According to PBEsol, akimotoite (MgSiO3) (R-3) has a direction-averaged CLTE at 300 K of 6.561 ×10⁻⁶ K⁻¹, a basal-plane linear expansion coefficient α$_⊥$ at 300 K of 5.615 ×10⁻⁶ K⁻¹, a c-axis coefficient of thermal expansion (CTE) at 300 K of 8.451 ×10⁻⁶ K⁻¹, a mean Gruneisen parameter ⟨γ⟩ (300 K) of 1.308, a C$_p$(300 K) of 80.50 J/(mol K) and a S(298.15 K) of 54.70 J/(mol K). Experimentally, it has a linear thermal expansion coefficient of 8.13 10⁻⁶/K (298 to 876 K, X-ray cell volumes), a linear thermal expansion coefficient of 10 10⁻⁶/K (ilmenite, along c, 298 to 876 K), a heat capacity of 77 J/(mol K) (300 K, smoothed fit to three published calorimetric data sets) and a standard entropy of 53.7 J/(mol K) (298.15 K, thermal relaxation calorimetry). Experimentally, MgSiO3 (orthorhombic) has a Grüneisen parameter of 0.926 (298 K, from measured expansion, bulk modulus and heat capacity).